perovskite BaSnO₃ by BEEF-vdW => elastic constant C33 244 GPa, elastic constant C44 92.0 GPa, elastic constant C66 92.0 GPa
PtAs₂ (#205) by OFR2 => elastic constant C33 320 GPa, elastic constant C44 77.5 GPa, elastic constant C66 77.5 GPa
CsInCl₂ (#166) by LDA => elastic constant C33 23.89 GPa, elastic constant C44 15.32 GPa, Poisson's ratio (Hill average) 0.352, longitudinal speed of sound in a polycrystal 2.930 km/s, transverse speed of sound in a polycrystal 1.399 km/s, elastic Debye temperature 144.9 K
rock-salt TiC by PBEsol => elastic constant C33 559 GPa, elastic constant C44 174 GPa, elastic constant C66 174 GPa; vs expt.: C44 178 GPa (single crystal, 298 K)
Ta5Cr4Mo (P4/mmm) by r²SCAN => elastic constant C33 367.3 GPa, elastic constant C44 37.17 GPa, Poisson's ratio (Hill average) 0.385, longitudinal speed of sound in a polycrystal 4.810 km/s, transverse speed of sound in a polycrystal 2.080 km/s, elastic Debye temperature 283.3 K
Zr2SnC MAX phase (P63/mmc) by r2SCAN+D4 => elastic constant C33 251 GPa, elastic constant C44 97.7 GPa, elastic constant C66 87.4 GPa
zinc-blende CdTe (F-43m) by PBEsol => elastic constant C33 52.7 GPa, elastic constant C44 19.8 GPa, elastic constant C66 19.8 GPa; vs expt.: C44 19.9 GPa (cubic, single crystal)
Co₂Zn₂Ge (#164) by HSE06 => elastic constant C33 256.7 GPa, elastic constant C44 48.90 GPa, Poisson's ratio (Hill average) 0.322, longitudinal speed of sound in a polycrystal 5.272 km/s, transverse speed of sound in a polycrystal 2.699 km/s, elastic Debye temperature 379.9 K
Sr₃YZn₄ (#123) by PBEsol => elastic constant C33 61.40 GPa, elastic constant C44 26.73 GPa, Poisson's ratio (Hill average) 0.226, longitudinal speed of sound in a polycrystal 3.723 km/s, transverse speed of sound in a polycrystal 2.216 km/s, elastic Debye temperature 246.1 K
defect stannite HgIn₂Te₄ by vdW-DF-cx => elastic constant C33 38.8 GPa, elastic constant C44 19.0 GPa, elastic constant C66 24.2 GPa; vs expt.: C33 44.7 GPa (defect stannite, single crystal, ultrasonic pulse superposition), C44 21.4 GPa (defect stannite, single crystal, 77 K or room temperature, ultrasonic pulse superposition), C66 24.1 GPa (defect stannite, single crystal, ultrasonic pulse superposition)
ZrNb₂W₃ (#123) by HISS => elastic constant C33 348.4 GPa, elastic constant C44 35.49 GPa, Poisson's ratio (Hill average) 0.407, longitudinal speed of sound in a polycrystal 4.621 km/s, transverse speed of sound in a polycrystal 1.833 km/s, elastic Debye temperature 238.8 K
LiZnSeCl (#160) by PBEsol => elastic constant C33 51.53 GPa, elastic constant C44 9.93 GPa, Poisson's ratio (Hill average) 0.327, longitudinal speed of sound in a polycrystal 4.077 km/s, transverse speed of sound in a polycrystal 2.069 km/s, elastic Debye temperature 246.9 K
AgAuTe₄ (#13) by optB86b-vdW => elastic constant C33 93.0 GPa, elastic constant C44 17.2 GPa, elastic constant C66 33.6 GPa
RhBiS₂ (#166) by PBEsol => elastic constant C33 205.3 GPa, elastic constant C44 6.18 GPa, Poisson's ratio (Hill average) 0.393
Ca3Cr2Si3O12 (Ia-3d) by r2SCAN+U => elastic constant C33 310 GPa, elastic constant C44 86.0 GPa, elastic constant C66 86.0 GPa; vs expt.: C44 84 GPa (uvarovite, garnet, single crystal, 298 K)
otavite (CdCO3) (R-3c) by optB86b-vdW => elastic constant C33 99.9 GPa, elastic constant C44 34.5 GPa, elastic constant C66 44.2 GPa
rock-salt NaF (Fm-3m) by SCAN => elastic constant C33 132 GPa
famatinite-type Cu₃SbSe₄ by vdW-DF-cx => elastic constant C33 81.2 GPa, elastic constant C44 27.1 GPa, elastic constant C66 24.4 GPa
tetragonal CsPb₂Br₅ (#140) by AM05 => elastic constant C33 11.7 GPa, elastic constant C44 5.7 GPa, elastic constant C66 14.0 GPa
NaCrSi₂O₆ (#15) by RPBE => elastic constant C33 258 GPa, elastic constant C44 66.0 GPa, elastic constant C66 83.7 GPa
L12 Zr₃Al by HSE06+D3 => elastic constant C33 178 GPa, elastic constant C44 93.5 GPa, elastic constant C66 93.5 GPa
C15 NbCr2 (Fd-3m) by optB88-vdW => elastic constant C33 289 GPa, elastic constant C44 57.9 GPa, elastic constant C66 57.9 GPa
Ta₅Mo (#164) by PBEsol => elastic constant C33 301.0 GPa, elastic constant C44 76.97 GPa, Drude plasma energy (mean over directions) 6.594 eV, Drude plasma energy (in the basal plane) 6.605 eV, Drude plasma energy (along c) 6.573 eV, resistivity times mean free path, ρλ (mean over directions) 6.364 10⁻¹⁶ Ω m²
cubic CsPbCl₃ by SCAN => elastic constant C33 59.0 GPa, elastic constant C44 5.4 GPa, elastic constant C66 5.4 GPa; vs expt.: C44 5.04 GPa (by ultrasound)
CuAg2Pd (I4/mmm) by HSE06 => elastic constant C33 140.3 GPa, elastic constant C44 55.22 GPa, Poisson's ratio (Hill average) 0.365, longitudinal speed of sound in a polycrystal 3.941 km/s, transverse speed of sound in a polycrystal 1.819 km/s, elastic Debye temperature 244.1 K
antifluorite Mg₂Sn (#225) by rVV10 => elastic constant C33 66.3 GPa, elastic constant C44 29.7 GPa, elastic constant C66 29.7 GPa; vs expt.: C44 36.6 GPa
δ-MoN (#186) by AM05 => elastic constant C33 802 GPa, elastic constant C44 292 GPa, elastic constant C66 192 GPa
HfZrTa₂Ge₂ (#107) by PBEsol => elastic constant C33 329.1 GPa, elastic constant C44 80.40 GPa, Poisson's ratio (Hill average) 0.317
dhcp La (P63/mmc) by optB86b-vdW => elastic constant C33 59.4 GPa, elastic constant C44 15.6 GPa, elastic constant C66 16.9 GPa
B2 YMg (Pm-3m) by r2SCAN+D3 => elastic constant C33 60.2 GPa, elastic constant C44 44.9 GPa, elastic constant C66 44.9 GPa; vs expt.: C44 39 GPa
Ge₅C₃ (#160) by GFN1-xTB (tight binding) => elastic constant C33 64.51 GPa, elastic constant C44 2.64 GPa, Poisson's ratio (Hill average) 0.350
Ca2Sn2AsP (P4mm) by HSE06 => elastic constant C33 98.85 GPa, elastic constant C44 24.43 GPa, Poisson's ratio (Hill average) 0.258, longitudinal speed of sound in a polycrystal 4.389 km/s, transverse speed of sound in a polycrystal 2.508 km/s, elastic Debye temperature 278.4 K